First-principles data

Q: What does r2SCAN+U and HSE06 give for MnLaSrSbO6 (Pc, no. 7)?
A: The elastic constant C44 is 80.4 GPa, the elastic constant C55 is 71.6 GPa, the elastic constant C66 is 55.9 GPa, the elastic constant C15 is 2.4 GPa, the elastic constant C25 is -4.4 GPa and the elastic constant C35 is 4.3 GPa.

Task: estimate the r2SCAN+rVV10 with HSE06 band edges result for Ti3AlC2 (0001) [P63/mmc] on an AlGaN2 (010) [Pmc21] [wurtzite (10-10)] substrate (remark: this method failed a lab check: a barrier's change between two metals on one substrate).
Answer: electron barrier height 1.60 eV and hole barrier height 2.79 eV

Task: estimate the DFT-r2SCAN result for In3Ag3LiBa2Ge (P-4m2, no. 115).
Answer: atomic volume 26.3 Å³/atom

Q: What does DFT-r2SCAN give for W2BaTeO9 (P21, no. 4) (at 600 K)?
A: The lattice contribution to the thermal conductivity is 0.93 W m⁻¹ K⁻¹, the lattice thermal conductivity κl in the absence of isotopic disorder is 0.93 W m⁻¹ K⁻¹, the lattice thermal conductivity at a grain size of 100 nm is 0.89 W m⁻¹ K⁻¹, the lattice thermal diffusivity is 0.35 mm²/s, the CV/V is 2.68 MJ/(m³ K) and the anharmonic linewidth/frequency (heat-capacity-weighted, %) is 6.7.

Task: estimate the PBEsol+DMFT at 600 K with a fixed double counting result for CrW4 (R-3m, no. 166) (double counting: fixed, bands: pbesol, kelvin: 600).
Answer: magnetic-ion contribution to the states at the poorer edge of the DMFT gap (0 if there is no gap or a wide band sets it) 0.00 %

Task: estimate the DFT-r2SCAN result for BaSrPdSi3 (Fmmm).
Answer: bare plasma frequency ωpl 2.61 eV, rms band velocity at the Fermi level 3.45 ×10⁵ m/s, figure of merit ρ0λ 30.4 ×10⁻¹⁶ Ω m², lowest plasma frequency ωp 1.43 eV, highest plasma frequency ωp in any direction 3.20 eV and resistivity × MFP along the best axis 20.5 ×10⁻¹⁶ Ω m²

Task: estimate the DFT-HSE06 result for V2PaCeO8 (C2, no. 5).
Answer: theoretical E_gap 1.47 eV

Task: estimate the DFT-r2SCAN result for CuK2RbF8 (P2/m, no. 10).
Answer: convex hull distance ΔE_hull 24 meV atom⁻¹, cohesive energy of the solid 3.26 eV atom⁻¹ and crystallographic density Dx 3.31 g/cm3

Q: What does r2SCAN+rVV10 give for La3TeS2 (P-3m1, no. 164)?
A: The bare plasma frequency ωpl is 3.69 eV, the rms band velocity at the Fermi level is 5.23 ×10⁵ m/s and the figure of merit ρ0λ is 19.9 ×10⁻¹⁶ Ω m².

Q: What does DFT-r2SCAN give for a (12-30)-oriented surface of Rh6La7 (P63/m, no. 176)?
A: The specific surface energy is 0.93 J m⁻².

Q: What does DFT-r2SCAN give for Sc5TiGa6 (C2/m)?
A: The magnetic moment per atom is 0.00 μ_B/atom.

Q: What does DFT-r2SCAN give for the (231) surface of MnNi4 (I4/m)?
A: The E_vac − EF is 4.36 eV.

Q: What does DFT-r2SCAN give for In3AsSb2 (P-4m2, no. 115) (remark: without LO-TO splitting)?
A: The highest optical phonon frequency at Γ is 204 cm-1.

Q: What does HSE06 + spin-orbit coupling give for electrons in Cr2SrBaO8 (R-3, no. 148) (remark: The electrons are so heavy that they may hop rather than move in bands, which the calculation assumes)?
A: The thermopower at 600 K for a doping level of 1e+18 cm⁻³ is -874 uV/K, the thermopower at 600 K for a doping level of 1e+19 cm⁻³ is -675 uV/K, the thermopower at 600 K for a doping level of 1e+20 cm⁻³ is -477 uV/K and the thermopower at 600 K for a doping level of 1e+21 cm⁻³ is -278 uV/K.

Q: What does HISS give for V2AlC MAX phase (P63/mmc) (-1.5% biaxial strain in the (11-20) plane)?
A: The lowest q = 0 optical phonon frequency ν_opt (minus sign if imaginary) is 122.9 cm-1.

Task: estimate the PET-OMat-S (machine-learned potential) result for Cu3SbS4 (P-43m) (+1.2% uniaxial strain along [111]).
Answer: atomic volume 20.0 Å³/atom
Experiment gives unstrained Cu3SbS4 (I-42m) a volume of 19.49 Å³/atom (diffraction).